Bi2Ti3As2O12 (R3) by r²SCAN, static, by perturbation theory => powder-averaged static d 12.33 pm/V, largest static d for like polarisations 17.92 pm/V
TiTa2NbGe4 (I-4m2) by PBEsol => lowest optical phonon at the zone centre (negative if imaginary) 21.91 cm⁻¹
PMW (Pb2MgWO6) (Pmn2_1) by r2SCAN => net magnetic moment 0.00 μB per atom
PaOF3 (Cmmm) by r²SCAN+rVV10 => density 5.29 g/cm³, energy above competing phases 49 meV/atom, cohesive energy 6.41 eV/atom
Li2SeO4·H2O (P1) by r2SCAN => net magnetic moment 0.00 μB per atom
HfTi2VO8 (Cm) by PBEsol => net magnetic moment 0.08 μB per atom
Ca2InN (Cmcm) by PBE => formation energy -0.69 eV per atom
LiMnBi (P4/nmm) by PBE => largest atomic moment 3.66 μB, magnetisation 0.00 T, lead of parallel spins over the best other order -259 meV per magnetic atom
Mn2Fe5Al (P4/mmm) by r2SCAN => density 6.90 g/cm³, cohesive energy 4.22 eV/atom, states at Fermi level 0.62 per eV per atom
Y3NF6 (Fd-3m) by r2SCAN => net magnetic moment 0.00 μB per atom
terbium metaborate (TbB3O6) (P6_3) by PBE => density 5.45 g/cm³
Y-211 (BaY2CuO5) (Pnma) by a test of r²SCAN's magnetic order (no splitting calculated) => mean altermagnetic splitting in HSE06 0.000 eV
Ni4MnO5 (R-3m), double counting: following, kelvin: 600 by PBEsol+DMFT at 600 K => magnetic ions' share of the states at the poorer edge of the gap by DMFT, taken as 0 if there is no gap or a wide band sets it 0.0 %
In3Se2S (Cm), sheet, 1-layer by PBE+D3(BJ) => cleavage energy 0.30 J/m²
tungsten monophosphide (WP) (I4_1md) by MS2 => calculated band gap 0.00 eV [measured: WP (Pnma): band gap 0 eV (a metal, no gap)]
vanadous chloride (VCl2) (Pnnm) by r²SCAN+rVV10 => volume 20.5 Å³ per atom
BaPd4Ge4 (I4/m) by r2SCAN => formation energy -0.54 eV per atom
WC-type zirconium monotelluride by PET-OMAD-S (machine-learned potential) => volume 23.4 Å³ per atom [measured: volume 23.63 Å³/atom (diffraction)]
Ta3GaC2 (P6_3/mmc) by r2SCAN => volume 13.1 Å³ per atom
Ba6Co5NbO17 (P-42m) by r²SCAN+U => formation energy -2.22 eV per atom
double perovskite cesium sodium indium chloride by HSE06 => calculated least direct gap 4.57 eV [measured: optical gap 4.9 eV (powder, UV-vis absorption)]
Ba2PaPuO6 (Fm-3m) by r2SCAN => density 7.87 g/cm³, cohesive energy 6.52 eV/atom [measured: density 8.34 g/cm³ (cubic)]
wurtzite AlN (P63mc), at 5 GPa by HSE06@PBE => calculated band gap 5.77 eV [measured: AlN (hexagonal, P63mc) at ambient pressure: band gap 6.0 eV]
double perovskite Sr2InTaO6 by HSE06 => formation energy -2.77 eV per atom
KBaNb2O6 (Fm-3m) by r2SCAN => least plasma energy over polarisations 3.83 eV, share of sunlight that a flat surface absorbs 54 %, plasmonic quality −ε1/ε2 at 633 nm 0.00, reflectance at 633 nm 0.0 %, transmittance of daylight through a film 10 nm thick 98 %, contrast of the reflectance between polarisations at 633 nm 0 points
SrLa2O4 (R-3m) by r2SCAN => volume 16.9 Å³ per atom
RuSb2Te (P-1) by r²SCAN+rVV10 => density 7.80 g/cm³, energy above competing phases -26 meV/atom, cohesive energy 4.00 eV/atom
SrC6H (R3m) by r²SCAN+rVV10 => density 3.16 g/cm³, energy above competing phases -7 meV/atom, cohesive energy 6.49 eV/atom, states at Fermi level 0.20 per eV per atom
B2 ruthenium monosilicide, -0.75% [110] uniaxial strain by PET-OMAD-S (machine-learned potential) => energy relative to the unstrained cell 0.588 meV/atom, uniaxial stress, positive in tension -2.052 GPa
Rb2CuRhCl6 (Fm-3m) by r²SCAN+rVV10 => density 4.02 g/cm³, energy above competing phases 4 meV/atom, cohesive energy 3.39 eV/atom
MgAlSi (P4/nmm) by PBEsol => lowest optical phonon at the zone centre (negative if imaginary) 131.2 cm⁻¹, resistivity from phonons at 300 K (in the basal plane) 8.019 μΩ cm, resistivity from phonons at 300 K (along c) 19.17 μΩ cm
ordered Hf0.5Ti0.5C (R-3m) by r2SCAN => resistivity at 300 K 13.8 μΩ cm